Computed values

DFT (PBE) predicts that EuPtAu (Pnma) has a volume of 22.2 Å³ per atom. PET-OMAD-S (machine-learned potential) predicts that antifluorite dicalcium germanide (remark: without LO-TO splitting) has a highest Γ-point phonon frequency of 182 cm-1. DFT (PBEsol) predicts that LaThB2N2 (Amm2) has a ρ_ph(300 K) along the most conductive axis of 6.52 μΩ-cm, a resistivity anisotropy ρ_max/ρ_min of 11.50, an electron-phonon resistivity at 77 K in the Ziman approximation of 0.74 μΩ-cm, a phonon-limited (1/ρ)(dρ/dT) at room temperature of 0.487 % per K, a τ_Drude(300 K) of 20.5 fs and a Drude plasma frequency ω_p from PBEsol of 4.70 eV. DFT (PBEsol) predicts that scandium at the niobium position (ScNb) in NbMoCo4 (F-43m) (1 out of 4) has a density of states within about 0.4 eV of the Fermi energy of 1.630 states/eV per atom, a spin polarisation in the vicinity of the Fermi level of -0.59 %, a total spin moment per cell of 0.488 Bohr magnetons and a largest atomic spin magnetic moment of 0.033 Bohr magnetons. r2SCAN+rVV10 gives Na2PdS2 (C2/m) an E_f of -0.98 eV per atom. r2SCAN+D4 predicts that C5H7S2Cl (C2/c) has an E_f of -0.12 eV per atom. r2SCAN+U predicts that Co2O(PO4) (C2/c) has a bulk modulus B of 155 GPa. MACE-MPA-0 (machine-learned potential) gives an isolated sheet of Ge2PBr a lowest optical-branch frequency at the BZ center (negative for an imaginary mode) of -41.40 cm-1. r2SCAN meta-GGA predicts that Cs2Ag2ZrTe4 (C222) has a theoretical bandgap energy of 1.71 eV. DFT (PBE) gives tetragonal tungsten(VI) oxide (P4/nmm) (uniaxially strained by +2% along [110]) a volume of 14.3 Å³ per atom. Experimentally, unstrained WO3 (P4/nmm) has a volume of 13.83 Å³/atom (diffraction). r2SCAN+rVV10 predicts that ScI2Cl (Immm) has an E_f of -1.75 eV per atom. DFT (PBE) gives Ti2CuGa (I4/mmm) (remark: doubtful: it includes the strain energy of another functional's geometry) an E_f of -0.28 eV per atom.